ThFe2Ge2 (I4/mmm, 10 atoms per cell, X-ray powder diffraction) was studied experimentally, and its volume of the conventional unit cell equals 171.7 Å³.
Eu5Bi3 (P63/mcm, 16 atoms per cell, diffraction) was studied experimentally, and its volume of the conventional unit cell equals 579.2 Å³.
MgSiO3 (Pnma, Z = 4, diffraction) was studied experimentally, and its volume of the conventional unit cell equals 162.5 Å³.
As measured, Hf (alpha, close-packed hexagonal, P63/mmc, 2 atoms per cell) is found to have a volume of the conventional unit cell of 44.76 Å³.
As measured, NdCu3Ru4O12 (Im-3, Z = 2, diffraction) is found to have a volume of the conventional unit cell of 414.3 Å³.
As measured, BMo2 (I4/mcm, 12 atoms per cell, experimental value quoted from Kiessling) is found to have a volume of the conventional unit cell of 145.5 Å³.
As measured, CsPH2O4 (P21, 16 atoms per cell, diffraction) is found to have a volume of the conventional unit cell of 234.3 Å³.
CuTi (B11, P4/nmm, Z = 2) was studied experimentally, and its volume of the conventional unit cell equals 57.63 Å³.
As measured, TiRh (CsCl type, Pm-3m, 2 atoms per cell, 1273 K, X-ray diffraction) is found to have a volume of the conventional unit cell of 30.55 Å³.
MnCo2Sn (Fm-3m, Z = 4, diffraction) was studied experimentally, and its volume of the conventional unit cell equals 217.1 Å³.
LiAg (CsCl type, Pm-3m, Z = 1) was studied experimentally, and its volume of the conventional unit cell equals 31.82 Å³.
As measured, ThNiAsN (P4/nmm, Z = 2) is found to have a volume of the conventional unit cell of 133 Å³.
BaPd2As2 (ThCr2Si2-type tetragonal, I4/mmm, Z = 2, single crystal, 300 K, powder X-ray diffraction) was studied experimentally, and its volume of the conventional unit cell equals 208 Å³.
As measured, SmCrO3 (orthorhombic perovskite, Pnma, Z = 4, Pnma setting, powder XRD) is found to have a volume of the conventional unit cell of 224.4 Å³.
Ba2Ni2ClF7 (P21/m, Z = 2, diffraction) was studied experimentally, and its volume of the conventional unit cell equals 368.9 Å³.
As measured, K2AgP (Cmcm, 16 atoms per cell, diffraction) is found to have a volume of the conventional unit cell of 450.3 Å³.
Tb2CuH4S2O12 (P21/c, 42 atoms per cell, 293 K, diffraction) was studied experimentally, and its volume of the conventional unit cell equals 450.1 Å³.
TmCuSi (P63/mmc, 6 atoms per cell, diffraction) was studied experimentally, and its volume of the conventional unit cell equals 106.1 Å³.
Pu (fcc, Fm-3m, 4 atoms per cell, phase stable below 750 K transition) was studied experimentally, and its volume of the conventional unit cell equals 99.7 Å³.
Zr3Sn (beta-W type, Pm-3n, Z = 2, Guinier X-ray diffraction) was studied experimentally, and its volume of the conventional unit cell equals 178.8 Å³.
KMnF3 (cubic perovskite, Pm-3m, Z = 1, 293 K) was studied experimentally, and its volume of the conventional unit cell equals 73.35 Å³.
C8H12Br2O (P-1, 46 atoms per cell, 293 K, diffraction) was studied experimentally, and its volume of the conventional unit cell equals 465.4 Å³.
As measured, NdInO3 (Pnma, Z = 4, powder XRD) is found to have a volume of the conventional unit cell of 270.1 Å³.
As measured, BaNdGaO4 (P212121, 28 atoms per cell, diffraction) is found to have a volume of the conventional unit cell of 415.8 Å³.
As measured, OsS2 (C2 pyrite, Pa-3, 12 atoms per cell) is found to have a volume of the conventional unit cell of 179.4 Å³.
As measured, TbCoSi2 (Cmcm, Z = 4, diffraction) is found to have a volume of the conventional unit cell of 261.3 Å³.
Cu12As4S13 (I-43m, Z = 2) was studied experimentally, and its volume of the conventional unit cell equals 1051 Å³.
Si (Si(IV), hexagonal hP4, P63/mmc, 4 atoms per cell, 293 K, metastable phase) was studied experimentally, and its volume of the conventional unit cell equals 78.53 Å³.
Y (hcp, P63/mmc, 2 atoms per cell) was studied experimentally, and its volume of the conventional unit cell equals 65.96 Å³.
TiBi12O20 (I23, Z = 2, 293 K, diffraction) was studied experimentally, and its volume of the conventional unit cell equals 1062 Å³.
Ti2InC (MAX phase, P63/mmc, Z = 2) was studied experimentally, and its volume of the conventional unit cell equals 119.3 Å³.
As measured, YbRe2 (MgZn2 type (C14), P63/mmc, 12 atoms per cell) is found to have a volume of the conventional unit cell of 214.5 Å³.